Calculated properties

orthorhombic CuInGa2 (Cmcm, orthorhombic) by DFT (r2SCAN) → volume 17.5 Å³ per atom
K4Cu3Cl10 (I4/mmm) by r2SCAN+U → volume 23.8 Å³ per atom
trigonal CaCdZnAs2 (P3m1, trigonal) by DFT (r2SCAN) → volume 22.6 Å³ per atom
orthorhombic Ta3W2Mo3 (Pmmm, orthorhombic), biaxial ε_∥ = +1%, (001) plane by EAM (force field) → volume 16.6 Å³ per atom
monoclinic Ir5RhSi4 (C2/m, monoclinic), biaxial ε_∥ = +2.4%, (001) plane by PET-OMat-S (machine-learned potential) → volume 14.9 Å³ per atom
NbRu2Al (Fm-3m), +1.5% uniaxial strain along [111] by r2SCAN+rVV10 → volume 14.6 Å³ per atom; vs experiment: unstrained NbRu2Al (Fm-3m): volume = 14.43 Å³/atom (diffraction)
monoclinic Cs6SnO (C2/m, monoclinic) by DFT (r2SCAN) → volume 61.8 Å³ per atom
tetragonal AgAl3As2Se2 (P-4m2, tetragonal) by PET-OMat-S (machine-learned potential) → volume 24.5 Å³ per atom
orthorhombic Zr4TiZn (Cmmm, orthorhombic) by DFT (r2SCAN) → volume 21.0 Å³ per atom
TiVO4 (P2/c) by r2SCAN+U → volume 10.0 Å³ per atom
delafossite CuAlO2 (R-3m) by MACE-MPA-0 (machine-learned potential) → volume 10.3 Å³ per atom; vs experiment: volume = 10.04 Å³/atom (diffraction)
monoclinic SnPb5SeTe5 (Cm, monoclinic) by PET-OMAD-S (machine-learned potential) → volume 32.2 Å³ per atom
tetragonal HoIrSi3 (I4mm, tetragonal) by DFT (r2SCAN) → volume 16.9 Å³ per atom
low-temperature Cu7PS6 by DFT (r2SCAN) → volume 15.9 Å³ per atom
monoclinic ErTmW2N6 (C2/c, monoclinic) by DFT (r2SCAN) → volume 14.8 Å³ per atom
NiSn2 (Fm-3m) by DFT (r2SCAN) → volume 20.1 Å³ per atom
V5MoGeSi (Pmm2) by DFT (r2SCAN) → volume 13.3 Å³ per atom
triclinic KAg2IrBr8 (P-1, triclinic) by r2SCAN+rVV10 → volume 27.8 Å³ per atom
Mg4NiAu3 (P4/mmm) by DFT (r2SCAN) → volume 16.6 Å³ per atom
trigonal La2Pd6Al (P-3m1, trigonal) by SevenNet-l3i5 (machine-learned potential) → volume 19.6 Å³ per atom
tetragonal InGaB2N4 (I-42m, tetragonal), biaxial ε_∥ = -0.8%, (110) plane by DFT-PBEsol → volume 9.0 Å³ per atom
triclinic Ta2O5(CO2) (P-1, triclinic) by r2SCAN+rVV10 → volume 12.3 Å³ per atom
CuBTe2 (I-42d) by DFT (LDA) → volume 20.4 Å³ per atom
TlAuS (Cmcm) by DFT (r2SCAN) → volume 27.4 Å³ per atom
monoclinic Ca3MgPSbI2 (Pm, monoclinic) by PET-MAD-S 1.6+D3(BJ) (machine-learned potential) → volume 30.6 Å³ per atom
Sr2Cu4InGa3 (P-4m2) by DFT (r2SCAN) → volume 19.6 Å³ per atom
hexagonal Mo4ZnAlC2 (P-6m2, hexagonal) by DFT (r2SCAN) → volume 13.2 Å³ per atom
cubic MgLuYAl (F-43m, cubic) by PET-OMAD-S (machine-learned potential) → volume 23.4 Å³ per atom
monoclinic ZrScRh10 (C2/m, monoclinic) by hybrid DFT (HSE06) → volume 14.4 Å³ per atom
tetragonal CdMg4S4Se (I-4m2, tetragonal), biaxial ε_∥ = -4.5%, (110) plane by DFT (r2SCAN) → volume 23.0 Å³ per atom
orthorhombic Pt2InSn (Pmmn, orthorhombic) by DFT (r2SCAN) → volume 20.3 Å³ per atom
monoclinic AgTaSb2S6 (P21/c, monoclinic) by r2SCAN+rVV10 → volume 23.4 Å³ per atom